Calculated properties

Within LAK, AsMgNa (P4/nmm) is found to have a cell volume per atom of 23 A^3/atom. As measured, it has a volume of 23.18 Å³/atom (diffraction).
Within DFT (LDA), breithauptite (NiSb) (P63/mmc) (at 15 GPa) is found to have a cell volume per atom of 15 A^3/atom. In experiments on NiSb (P63/mmc) at ambient pressure, the volume is 17.22 Å³/atom (diffraction).
F₂HMnO (Imm2) was studied in r2SCAN+U+rVV10, where its cell volume per atom equals 10 A^3/atom.
2H-carborundum was studied in PET-MAD-S 1.6 (machine-learned potential), where its cell volume per atom equals 10 A^3/atom. In the lab, it shows a volume of 10.34 Å³/atom (diffraction).
Within r2SCAN+rVV10, Cl₆DyK₂Li (R3) is found to have a cell volume per atom of 28 A^3/atom.
ErNbO4 (C2/c) was studied in DFT-r2SCAN, where its cell volume per atom equals 12 A^3/atom.
Ba₂BiCd₂Sb₃ (P4̄m2) was studied in r2SCAN+rVV10, where its cell volume per atom equals 32 A^3/atom.
Within DFT-r2SCAN, AlF₃ (aluminum trifluoride) (R3̄m) is found to have a cell volume per atom of 13 A^3/atom. Experiment gives AlF3 (R-3c) a volume of 10.92 Å³/atom (diffraction).
Within GFN1-xTB (tight binding), Br₃ClCu₄ (P4̄3m) is found to have a cell volume per atom of 24 A^3/atom.
BiVO₄ (bismuth orthovanadate) (Pmn2₁) was studied in DFT-PBEsol, where its cell volume per atom equals 15 A^3/atom. In the lab, BiVO4 (Pbcn) shows a volume of 13.44 Å³/atom (diffraction).
BaNNa (P4/mmm) was studied in DFT-r2SCAN, where its cell volume per atom equals 26 A^3/atom.
Cl₆Cu₂Zr (P3̄) was studied in r2SCAN+rVV10, where its cell volume per atom equals 23 A^3/atom.
FH₃Li₄ (P3m1) was studied in DFT-HSE06, where its cell volume per atom equals 10 A^3/atom.
L12 Cu₃Pd was studied in DFT-r2SCAN, where its cell volume per atom equals 12 A^3/atom. When it is measured, the volume is 12.56 Å³/atom (diffraction).
NiAs-type PtSn (P63/mmc) (-3.6% biaxial strain in the (0001) plane) was studied in CHGNet 0.3.0 (machine-learned potential) (remark: doubtful: it relaxed to a cell whose proportions differ from the given one's by over 8%), where its cell volume per atom equals 20 A^3/atom. In the lab, unstrained PtSn (P63/mmc) shows a volume of 19.78 Å³/atom (diffraction).
Within DFT-PBEsol, In₃Pt₂ (P3̄m1) is found to have a cell volume per atom of 20 A^3/atom.
B₂Ir₂Mg (I4/mmm) was studied in DFT-r2SCAN, where its cell volume per atom equals 12 A^3/atom.
S₂TlY (R3̄m) was studied in DFT (LDA), where its cell volume per atom equals 24 A^3/atom.
Within DFT-r2SCAN, Cd₃Cs₂Nb₂S₉ (P1) is found to have a cell volume per atom of 29 A^3/atom.
Within DFT-PBE, B₂C₄Sc (Pmc2₁) is found to have a cell volume per atom of 9 A^3/atom.
CsK3Br4 (Pm-3m) was studied in DFT-PBEsol, where its cell volume per atom equals 39 A^3/atom.
Within r2SCAN+rVV10, YI₃ (yttrium(III) iodide) (R3̄) is found to have a cell volume per atom of 42 A^3/atom. In experiments on it, the volume is 42.23 Å³/atom (293 K, diffraction).
Within DFT-r2SCAN, F₃Ge (P1̄) is found to have a cell volume per atom of 13 A^3/atom.
Al₃Cu (I4/mmm) was studied in DFT-r2SCAN, where its cell volume per atom equals 15 A^3/atom.
Within r2SCAN+U, F₇V₂ (C2/c) is found to have a cell volume per atom of 14 A^3/atom.
Within DFT-PBE, half-Heusler GeIrTa is found to have a cell volume per atom of 18 A^3/atom.
Within r2SCAN+rVV10, Al₂Cs₂O₇Sb₂ (P3̄m1) is found to have a cell volume per atom of 19 A^3/atom.
Mg₄O₈SiTi (Pmn2₁) was studied in r2SCANh, where its cell volume per atom equals 11 A^3/atom.
Within PET-OMAD-S (machine-learned potential), AlBN₂ (P4̄m2) is found to have a cell volume per atom of 8 A^3/atom.
Within DFT-r2SCAN, Li2SiO3 (Cmc21) is found to have a cell volume per atom of 10 A^3/atom. Experimentally, Li2SiO3 (Cmc21) has a volume of 9.83 Å³/atom (298 K, diffraction).
LiTlMoO4 (R3) was studied in DFT-r2SCAN, where its cell volume per atom equals 18 A^3/atom.
CdP₇Rb (P321) was studied in DFT-r2SCAN, where its cell volume per atom equals 29 A^3/atom.